DFT results

Ag2SO4 (Ccce)
functional: hybrid DFT (HSE06)
calculated band gap: 3.19 eV
measured: Ag2SO4 (orthorhombic, Fddd): band gap 3.86 eV (powder, 300 K, UV-vis-NIR diffuse reflectance)

Rb3LiBe2F8 (P-3m1)
functional: hybrid DFT (HSE06)
calculated band gap: 9.33 eV